DFT results

Q: What does r2SCAN+D4 give for pyrite-type copper ditelluride?
A: The E<sub>f</sub> is -0.01 eV atom⁻¹.

Q: What does r2SCAN+rVV10 give for amorphous Al<sub>0.48</sub>Li<sub>0.35</sub>Si<sub>0.17</sub>O<sub>x</sub> (remark: a learned potential made the glass; this method failed its lab check; its conductivities tend to be low)?
A: The AF thermal conductivity at room temperature is 1.27 W/(m K) and the thermal diffusivity a (T = 300 K) is 0.534 mm²/s.

Task: estimate the DFT-PBEsol result for hexagonal TmGaAl (P-6m2, no. 187).
Answer: E<sub>f</sub> -0.58 eV atom⁻¹

Q: What does DFT-r2SCAN give for tetragonal Mg<sub>2</sub>Zn<sub>2</sub>Al (P4/mbm, no. 127)?
A: The V<sub>zz</sub>(Mg) is 0.65 ×10²¹ V/m², the EFG asymmetry parameter η at the Mg site is 0.15, the size of the Mg NMR quadrupolar coupling C<sub>Q</sub> is 3.11 MHz, the frequency of the uppermost Mg NQR line is 0.930 MHz, the V<sub>zz</sub>(Zn) is -1.56 ×10²¹ V/m² and the EFG asymmetry parameter η at the Zn site is 0.86.

Q: What does DFT-r2SCAN give for rhombohedral Zn<sub>2</sub>SbTi<sub>3</sub>O<sub>8</sub> (R-3m, no. 166) (under biaxial strain of -1% in the (10-10) plane)?
A: The electronic DOS in a window of about ±0.4 eV centered on the Fermi energy is 0.358 states/eV per atom, the strain energy is 2.028 meV atom⁻¹ and the mean in-plane normal stress in the tension-positive convention is -2.806 GPa.

Q: What does DFT-r2SCAN give for Nb2FeSi2 (C2/m)?
A: The elastic constant C<sub>11</sub> is 339 GPa, the elastic constant C<sub>12</sub> is 158 GPa, the elastic constant C<sub>13</sub> is 84.1 GPa, the elastic constant C<sub>22</sub> is 286 GPa, the elastic constant C<sub>23</sub> is 120 GPa and the elastic constant C<sub>33</sub> is 366 GPa.

Task: estimate the DFT-r2SCAN result for tetragonal Na<sub>2</sub>InBS<sub>4</sub> (I-4, no. 82).
Answer: B–S nearest-neighbor distance 1.94 angstrom, In–S nearest-neighbor distance 2.47 angstrom and Na–S nearest-neighbor distance 2.68 angstrom

Q: What does DFT-r2SCAN give for Zr2IrAl3 (R-3m)?
A: The EFG asymmetry parameter η at the Zr site is 0.00, the size of the Zr NMR quadrupolar coupling C<sub>Q</sub> is 2.12 MHz, the V<sub>zz</sub>(Al) is -1.64 ×10²¹ V/m² and the EFG asymmetry parameter η at the Al site is 0.20.

Task: estimate the DFT-r2SCAN result for Ca5Ge2N6 (C2/c).
Answer: average volume per atom 15.0 Å³/atom

Task: estimate the rVV10 result for monoclinic C<sub>2</sub>H<sub>4</sub>O<sub>2</sub>SSe (Pc, no. 7) (at a pressure of 6 GPa) (remark: without LO-TO splitting).
Answer: highest Γ-point phonon frequency 3169 1/cm

Task: estimate the r2SCAN+rVV10 result for amorphous Zn-Sn-O (cation ratio Zn:Sn = 77:23) (remark: a learned potential made the glass; this method failed its lab check; its conductivities tend to be low).
Answer: AF thermal conductivity at room temperature 0.790 W/(m K) and thermal diffusivity a (T = 300 K) 0.296 mm²/s

Task: estimate the HSE06 with spin–orbit coupling result for NiP (Pbca).
Answer: intrinsic a-axis thermopower at room temperature -9 μV/K, intrinsic a-axis thermopower at 600 K -22 μV/K, intrinsic a-axis thermopower at 900 K -35 μV/K, intrinsic Seebeck coefficient along the b axis at room temperature -2 μV/K, intrinsic Seebeck coefficient along the b axis at 600 K -1 μV/K and intrinsic Seebeck coefficient along the b axis at 900 K 4 μV/K

Q: What does r2SCAN+U give for rhombohedral BiNi<sub>2</sub>ScO<sub>6</sub> (R3, no. 146)?
A: The average Bader volume per Bi atom is 12.8 Å^3, the average Bader volume per Ni atom is 8.9 Å^3, the average Bader volume per Sc atom is 8.6 Å^3 and the average Bader volume per O atom is 12.4 Å^3.

Q: What does DFT-HSE06 give for the Ga 2p3/2 core level of spinel zinc gallate (Fd-3m, no. 227)?
A: The binding energy relative to the valence band maximum is 1111.58 eV.

Q: What does DFT-r2SCAN give for Sr2NiRhIn4 (Amm2)?
A: The V<sub>zz</sub>(Ni) is -2.12 ×10²¹ V/m², the EFG asymmetry parameter η at the Ni site is 0.88, the size of the Ni NMR quadrupolar coupling C<sub>Q</sub> is 8.32 MHz, the frequency of the uppermost Ni NQR line is 4.67 MHz, the V<sub>zz</sub>(Rh) is 5.45 ×10²¹ V/m² and the EFG asymmetry parameter η at the Rh site is 0.09.

Q: What does r2SCAN+rVV10 give for monoclinic Ba<sub>3</sub>SeS<sub>2</sub> (C2/c, no. 15)?
A: The K/G is 1.74, the speed of sound (longitudinal) is 4.15 km s⁻¹, the sound velocity v<sub>T</sub> (shear mode) is 2.37 km s⁻¹, the average acoustic velocity is 2.63 km s⁻¹, the characteristic Debye temperature Θ is 242 K and the minimum lattice contribution to the thermal conductivity is 0.47 W/(m K).

Q: What does r2SCAN+rVV10 with HSE06 band edges give for tetragonal ZnSnP<sub>2</sub>(110) deposited on tetragonal CuInS<sub>2</sub>(110)?
A: The valence-band offset (film minus the substrate) is 0.227 eV and the conduction-band offset (film minus the substrate) is 0.756 eV.

Task: estimate the HSE06+BSE result for K2NaLuF6 (I4/m) (on the lattice of Rb2NaLuF6) (remark: doubtful).
Answer: electron–hole binding energy of the lowest direct excitonic state 3.533 eV, excitation energy of the lowest-lying bright excitonic state 5.902 eV and index of refraction n at a wavelength of 589 nm accounting for electron-hole attraction 1.457

Task: estimate the rev-vdW-DF2 result for rhombohedral magnesium telluride (R-3m, no. 166) (under biaxial strain of +0.5% in the (0001) plane).
Answer: lowest optical-branch frequency at the BZ center (negative for an imaginary mode) 59.82 1/cm

Q: What does DFT-PBEsol give for rhombohedral Hf<sub>2</sub>GaC (R-3m, no. 166) (+0.75% [11-20] uniaxial strain)?
A: The lowest optical-branch frequency at the BZ center (negative for an imaginary mode) is 117.2 1/cm.

Task: estimate the DFT-HSE06 result for monoclinic Ba<sub>5</sub>AsI<sub>5</sub> (C2/m, no. 12).
Answer: calculated E<sub>g</sub> (with SOC) 0.00 eV

Task: estimate the DFT-r2SCAN result for triclinic AgH<sub>3</sub>C<sub>5</sub>O<sub>3</sub>S (P-1, no. 2).
Answer: average volume per atom 11.1 Å³/atom
When it is measured, the volume is 10.92 Å³/atom (293 K, diffraction).

Q: What does r2SCAN+rVV10 give for monoclinic C<sub>4</sub>H<sub>8</sub>Cl<sub>2</sub>CoO<sub>2</sub> (C2/c, no. 15) (absolute temperature 300 K)?
A: The frequency at 50% cumulative lattice thermal conductivity is 47 1/cm.

Q: What does r2SCAN+rVV10 give for triclinic SrSbS<sub>2</sub>F (P-1, no. 2)?
A: The distance to the convex hull is 0.0 meV atom⁻¹, the E<sub>coh</sub> is 4.36 eV atom⁻¹, the density is 4.32 g/cm³ and the formation energy with SOC is -1.996 eV atom⁻¹.

Task: estimate the HISS result for the monoclinic Pb<sub>2</sub>CdSeTe<sub>2</sub>(110) surface (C2/m, no. 12) (8.3 Å thick film) (remark: doubtful: it includes the strain energy of another functional's geometry).
Answer: surface energy 0.16 J/m^2

Q: What does DFT-PBEsol give for tetragonal Fe<sub>6</sub>Co<sub>2</sub>N (I4/mmm, no. 139)?
A: The average volume per atom is 10.4 Å³/atom.

Task: estimate the r2SCAN+rVV10 result for the (01-13) surface of SmBi8 (P-3m1).
Answer: work function φ 3.99 eV

Q: What does r2SCAN+rVV10 give for cubic CdTe(100) on a tetragonal BaTe<sub>2</sub>(112) substrate?
A: The work of separation (WoS) is 0.540 J/m^2, the shortest nearest-neighbor distance across the interface is 2.80 angstrom and the interface dipole potential step ΔV is 0.807 eV.

Task: estimate the r2SCAN with spin–orbit coupling result for orthorhombic Ca<sub>2</sub>InN (Cmcm, no. 63) (remark: The undoped crystal's own electrons and holes change the coefficient by 10 μV/K or more up to 10²¹ per cm³ at 300 K, up to 10²¹ at 600 K and up to 10²¹ at 900 K, and the second set's often at heavier doping and lower temperature too. Those values hang on the overlap, and on giving electrons and holes the same relaxation time. r2SCAN can close a real gap. HSE06 gives these bands no gap).
Answer: intrinsic a-axis thermopower at room temperature 11 μV/K, intrinsic a-axis thermopower at 600 K 13 μV/K, intrinsic a-axis thermopower at 900 K 9 μV/K, intrinsic Seebeck coefficient along the b axis at room temperature 41 μV/K, intrinsic Seebeck coefficient along the b axis at 600 K 84 μV/K and intrinsic Seebeck coefficient along the b axis at 900 K 114 μV/K

Q: What does HSE06 with spin–orbit coupling give for electrons in Ba3PtAl10O20 (C2/m) (remark: The electrons are so heavy that they may hop rather than move in bands, which the calculation assumes)?
A: The maximum power factor per unit relaxation time (PF/τ) at room temperature is 0.66 ×10¹⁰ W/(m K² s), the maximum power factor per unit relaxation time (PF/τ) at 600 K is 0.52 ×10¹⁰ W/(m K² s) and the maximum power factor per unit relaxation time (PF/τ) at 900 K is 0.74 ×10¹⁰ W/(m K² s).

Task: estimate the DFT-PBEsol result for triclinic Au<sub>4</sub>Al<sub>5</sub> (P-1, no. 2) (remark: without LO-TO splitting).
Answer: highest Γ-point phonon frequency 354 1/cm

Q: What does DFT-HSE06 give for tetragonal Sc<sub>2</sub>AsO<sub>2</sub> (I4/mmm, no. 139)?
A: The lowest optical-branch frequency at the BZ center (negative for an imaginary mode) is 47.76 1/cm.